DFT results

| compound | symmetry | system | functional | remark | result | expt. |
|---|---|---|---|---|---|---|
| tetragonal CaPtCuSi2 | #119 | (101)-oriented surface, terminated by a half-occupied layer of Ca, with Pt beneath and, on the other side, terminated by a half-occupied layer of Ca, with Cu beneath | DFT (r2SCAN) | - | mean specific surface energy 1.23 J m-2; mean tensile surface stress averaged over in-plane directions 0.9 N/m | - |
| orthorhombic WMo5 | #65 | - | DFT (r2SCAN) | - | density of states at the Fermi level 0.52 per eV per atom | - |
| triclinic Li3V4O12 | #1 | - | DFT (r2SCAN) | - | lowest optical phonon frequency 85 cm⁻¹ | - |
| BaTe2(112) [I4/mcm] with a Fe2B(101) [I4/mcm] overlayer | - | - | r2SCAN+rVV10 | this method failed a lab check: work of separation | separation work 1.44 J m-2 | - |
| triclinic C22H30O4S2Si2 | #2 | - | r2SCAN+rVV10 | - | average partial charge on silicon by Bader partitioning 2.96 e; average partial charge on carbon by Bader partitioning -0.33 e; average partial charge on oxygen by Bader partitioning -1.38 e; average partial charge on sulfur by Bader partitioning 2.63 e | - |
| CuAl2-type Ta2Ni | I4/mcm | - | PBEsol + SOC | - | phonon energy at 50% accumulation of the 77 K electrical resistivity 13 meV | - |
| Th3Sb4 | I-43d | - | r2SCAN+rVV10 | - | electron density-of-states effective mass 0.47 m_0; conduction-band effective DOS at 300 K 8e+18 cm⁻³; splitting between the lowest and second-lowest conduction bands 0.00 eV; effective mass of a hole (m*h) 0.61 m_0; hole density-of-states effective mass 4.4 m_0; valence-band effective DOS at 300 K 2.3e+20 cm⁻³ | - |
| half-Heusler ScRhTe | - | - | DFT (r2SCAN) | - | E(ZrBeSi-type) − E(this structure) 343 meV/atom | - |
| monoclinic LiPuSn2Se4 | #10 | - | hybrid DFT (HSE06) | - | calculated energy gap 1.16 eV | - |
| rhombohedral beryllium silicate | #148 | - | B3LYP | - | elastic stiffness c33 396 GPa; elastic stiffness c44 94.6 GPa; elastic stiffness c66 98.5 GPa | C33 391 GPa, C44 91.4 GPa (phenacite, single crystal, 298 K) |
| Mg14GaAl | P-6m2 | - | DFT (r2SCAN) | - | width of the hyperbolic region 0.00 eV; average imaginary part of the interband relative permittivity (800–2500 nm) 87 | - |
| tetragonal YTa2Fe2 | #139 | - | DFT (r2SCAN) | - | average partial charge on yttrium by Bader partitioning 1.66 e; average partial charge on tantalum by Bader partitioning 0.49 e; average partial charge on iron by Bader partitioning -1.32 e | - |
| tetragonal FeCo6Sb | #123 | - | PET-OMat-S (machine-learned potential) | - | lowest zone-center optical phonon frequency (negative if imaginary) 111.4 cm⁻¹ | - |
| monoclinic Sr6Cu(CN2)2N3 | #14 | - | DFT (r2SCAN) | - | effective mass of electrons 1.00 m_0 | - |
| orthorhombic CoFeTa4O12 | #65 | - | r2SCAN+U shifted to the HSE06 gap | - | n (E ∥ a, λ = 589 nm) 2.29; b-axis refractive index at 589 nm 2.31; nc(589 nm) 2.38 | - |
| orthorhombic MgHg2Zn2Se5 | #44 | - | PBEsol+D3(BJ)+U | - | effective mass of electrons 0.05 m_0 | - |